Calculated properties

At the r²SCAN+rVV10 level, K2PbCl4 (Pbam) shows a convex hull distance ΔE_hull of 14 meV atom⁻¹, an E_coh of 3.39 eV per atom, a calculated density of 3.32 g/cc and a DFT+SOC formation energy of -1.890 eV per atom. According to r²SCAN, CaCoN3 (Pmma, #51) has a log-log slope of magnetic moment versus volume of 0.84 and a bulk modulus of elasticity of 64.7 GPa. At the r²SCAN+rVV10 level, C16H14Cl2N2O2 (P-1, #2) shows an electric field gradient Vzz at O of 13.2 ×10²¹ V/m², an EFG asymmetry (O) of 0.44, an unsigned quadrupole coupling constant (QCC) of O of 8.20 MHz, a highest NQR transition frequency for O of 2.37 MHz, an electric field gradient Vzz at N of -7.90 ×10²¹ V/m² and an EFG asymmetry (N) of 0.67. According to r²SCAN+rVV10 with HSE06 band edges, Mg on the Al site in Ga2AlSb3 (I-4m2, #119) (in the growth that favours it most) has a formation energy ΔEf with the Fermi level at the center of the bandgap of 0.31 eV. At the HSE06+SOC level, Mg0.0625Zn0.9375O/Mg0.375Zn0.625O on Mg0.3125Zn0.6875O(0001) (remark: this method failed a lab check: barrier for holes) shows a barrier height for holes going from the first layer to the second layer of 0.297 eV. At the r²SCAN+U+rVV10 level, KCoRhCl6 (C2, #5) shows a μ_Co of 2.67 μB. According to r²SCAN+rVV10, Y3ZrBi5 (P63/mcm) has a formation energy per atom of -0.8 eV per atom. According to PBEsol+D3(BJ), RbCuF6 (R-3) (on the lattice of RbAuF6) (remark: doubtful) has an effective mass of electrons of 5.90 m_e. According to r²SCAN+rVV10 with HSE06 band edges, a film of hexagonal Ru (0001) on tetragonal CdSnP2 (110) (remark: this method failed a lab check: a barrier's change between two metals on one substrate) has an Ec − EF at the interface of 0.19 eV and an EF − Ev at the interface of 1.01 eV. At the HSE06 level, Ta3Nb2CN4 (P-6m2, #187) shows a DOS within ~0.2 eV of EF of 0.204 states/eV per atom. At the r²SCAN+rVV10 level, CdTe (P6_422, #181) shows a Cd-projected ⟨ωph⟩ of 88 cm^-1 and a Te-projected ⟨ωph⟩ of 104 cm^-1. At the r²SCAN+rVV10 level, a tetragonal Ba2PbO4 (001)/monoclinic Ga2O3 (100) junction shows an interfacial work of separation of 0.895 J/m², a closest atomic contact across the interface of 1.94 angstrom and an interfacial dipole of -2.50 eV. At the r²SCAN level, GeWO5 (I-4, #82) shows a calculated bandgap energy of 2.7 eV. At the TASK level, Mn3FePd4 (P4/mmm, #123) (remark: not the ground state) shows a magnetic moment per atom of 2.2 μB per atom. According to r²SCAN+rVV10, Pb2CdUS6 (R3, #146) has an average partial charge on lead by Bader partitioning of 1.14 e, an average partial charge on cadmium by Bader partitioning of 1.04 e, an average partial charge on uranium by Bader partitioning of 2.17 e and an average partial charge on sulfur by Bader partitioning of -0.92 e. At the r²SCAN level, YVFe2 (P4/mmm, #123) shows a Re εr at 633 nm wavelength of -3.6 and an Im(ε) at 633 nm of 24. At the the study of a defect in DD-RSH-CAM (with r²SCAN's lattice and size correction) level, Zn on the O site in Zn2SiO4-IV shows a donor level below the CBM (DD-RSH-CAM) of 1.07 eV, a DD-RSH-CAM acceptor transition level of the defect relative to the valence band maximum of 6.72 eV and a DD-RSH-CAM depth of the defect's deepest level from the nearer band edge of 2.92 eV. At the r²SCAN+rVV10 shifted to the HSE06 gap level, C14H11ClF3N (P-1, #2) shows a calculated offset of the absorption onset above the band gap of 0.14 eV, a direct absorption edge (α = 10 μm⁻¹) of 3.29 eV, an α at 589 nm (direct transitions only) of 0.00 per μm and an ideal solar cell efficiency for a 0.5 μm thick absorber with direct absorption only of 3.8 %. At the r²SCAN+U level, AlNpF6 (Fm-3m, #225) shows a nearest-neighbour bond length d(Al–F) of 1.81 angstrom and a nearest-neighbour bond length d(Np–F) of 2.32 angstrom. At the r²SCAN+rVV10 level, Eu3InO (Pm-3m, #221) shows a magnetic moment per atom of 4.3 μB per atom. At the r²SCAN with HSE06 band edges level, Mo3Os on InAlP2 (001) (remark: this method failed its lab check) shows an Ec − EF at the interface of 1.11 eV and an EF − Ev at the interface of 1.12 eV. At the mBJ level, Mg2SnGeAs3P (P1, #1) shows an effective mass of electrons of 0.16 m_e. At the rVV10 level, NbSnS2Se2 (P-3m1, #164) shows an average volume per atom of 23 Å3/atom. According to r²SCAN+rVV10, a (103)-oriented Ca10Bi4O3 surface (I4/mmm, #139) (top layer half a plane of Ca, then CaO) has an isotropic part of the surface stress tensor (positive for tension) of 1.0 N/m. According to HSE06, β-KSiH3 has a unit-cell parameter a of 8.835 angstrom, a b of 5.412 angstrom and a lattice constant c of 6.862 angstrom. As measured, it has a = 8.8, b = 5.416, c = 6.823 Å (diffraction, on the paper's own axes). At the r²SCAN+rVV10 level, NbSeSCl2 (P-1, #2) shows an electric field gradient Vzz at Nb of 7.51 ×10²¹ V/m², an EFG asymmetry (Nb) of 0.20, an unsigned quadrupole coupling constant (QCC) of Nb of 58.1 MHz, a highest NQR transition frequency for Nb of 9.65 MHz, an electric field gradient Vzz at Se of 43.1 ×10²¹ V/m² and an EFG asymmetry (Se) of 0.26. At the BLYP level, a (11-20)-oriented BaPdSbO6 surface (P312, #149) (10.5 Å film) (remark: doubtful: the gap is so narrow that the bands may be crossed or inverted) shows a calculated bandgap energy of 0.0 eV. According to r²SCAN, GeTe2 (Fdd2) (+1.5% biaxial strain in the (001) plane) has an average volume per atom of 39 Å3/atom. At the v2-sregTM level, ZrTeSe4 (C2/m) shows a calculated bandgap energy of 0.7 eV. At the r²SCAN+rVV10 with HSE06 band edges level, Sb on the Se site in InSe3 (P1, #1) (site 1a at 0.98 0.73 0.35) (remark: further charges may be stable) shows an ε(+1/-1) − Ev of 0.65 eV and an Ec − ε(+1/-1) of 0.76 eV. At the r²SCAN level, MgIn4Sn5 (P4/mmm) shows an ε″ (interband, 3 eV) of 5.9 and an ε″ (interband, 5 eV) of 1.9. At the r²SCAN+rVV10 level, Cs2CeSe2I2 (I4/mmm) shows an energy separation ΔE to the next valence band of 1.05 eV.